First-principles data

[r2SCAN] Cu3O4V in C2/c, No. 15: mean atomic volume = 11.4 Å³ per atom
[r2SCAN] B4TiV2 in Immm, No. 71: mean atomic volume = 8.8 Å³ per atom
[r2SCAN] AgCa2O6Ta in P2_1/m, No. 11: mean atomic volume = 12.9 Å³ per atom
[r²SCAN-L] Mg2ZnSi in Amm2: mean atomic volume = 18.4 Å³ per atom
[r2SCAN] Ag8Al in I4/mmm, No. 139: mean atomic volume = 17.0 Å³ per atom
[r2SCAN] HfIr4Sb3SnTi3 in P-43m, No. 215: mean atomic volume = 19.8 Å³ per atom
[r²SCAN+rVV10] CuNiO4V in Cmcm, No. 63: mean atomic volume = 10.5 Å³ per atom
[r2SCAN] Ba2F6Mg in I4/mmm, No. 139: mean atomic volume = 14.7 Å³ per atom
[r2SCAN] HfTiMn2 in P4/mmm: mean atomic volume = 16.4 Å³ per atom
[r2SCAN] BeCdSe2 in Pmn2_1, No. 31: mean atomic volume = 22.3 Å³ per atom
[r2SCAN] Pd2PtSc8 in C2/m, No. 12: mean atomic volume = 21.0 Å³ per atom
[r²SCAN+D3(BJ)] Al2SSe in P2_1/m, No. 11: mean atomic volume = 23.4 Å³ per atom
[r²SCAN+rVV10] Ba2CuTe5Zr in Cmc2_1, No. 36: mean atomic volume = 32.7 Å³ per atom
[vdW-DF2] Pt2Cu2InSn in I4mm: mean atomic volume = 19.3 Å³ per atom
[r2SCAN] InNb2Ta2 in I4/mmm, No. 139: mean atomic volume = 18.7 Å³ per atom
[r²SCAN+rVV10] AuBr2Cl in P2_1/c, No. 14: mean atomic volume = 29.1 Å³ per atom
[PET-OMAD-S (machine-learned potential)] As3Ga3Se2Te4 in P-1, No. 2: mean atomic volume = 23.8 Å³ per atom
[r²SCAN+rVV10] Br4ClCs5 in I4/mmm, No. 139: mean atomic volume = 46.0 Å³ per atom
[r2SCAN] Co2FeSc in Fm-3m, No. 225: mean atomic volume = 13.2 Å³ per atom
[HSE06] NaCl-type GaN, (110) biaxial strain, ε = +1.5%: mean atomic volume = 9.5 Å³ per atom; vs experiment: unstrained GaN (P63mc): volume = 11.52 Å³/atom (diffraction)
[HSE06] Ga4InP4Sb in Cm, No. 8: mean atomic volume = 22.9 Å³ per atom
[PBEsol] PdSb2Ti6 in P-62m, No. 189: mean atomic volume = 17.6 Å³ per atom
[PBE0] GdS3Sc in Pnma, No. 62: mean atomic volume = 21.5 Å³ per atom; vs experiment: volume = 21.24 Å³/atom (diffraction)
[r2SCAN] Au2Mg5Sr in Immm, No. 71: mean atomic volume = 23.7 Å³ per atom
[PBEsol] TiCr5Al2 in P-4m2: mean atomic volume = 12.4 Å³ per atom
[r2SCAN] Co2As in P-62m: mean atomic volume = 12.1 Å³ per atom; vs experiment: volume = 12.40 Å³/atom (diffraction)
[HSE06] Li2SrGeSe4 in I-42m, at 1 GPa: mean atomic volume = 23.5 Å³ per atom
[rVV10] C8H6Br4 in P-1, at 2 GPa: mean atomic volume = 12.9 Å³ per atom; vs experiment: C8H6Br4 (P-1) at ambient pressure: volume = 14.70 Å³/atom (100 K, diffraction)
[r2SCAN] Au2CoSc5 in Pbam, No. 55: mean atomic volume = 19.9 Å³ per atom
[r2SCAN] PoSe3 in Im-3m, No. 229, (001) biaxial strain, ε = +1.5%: mean atomic volume = 26.5 Å³ per atom
[r²SCAN+rVV10] MgRbS3Sm in P2_1/m, No. 11: mean atomic volume = 28.7 Å³ per atom
[optPBE-vdW] Nb3Au in Pm-3n: mean atomic volume = 18.0 Å³ per atom; vs experiment: volume = 17.66 Å³/atom (diffraction)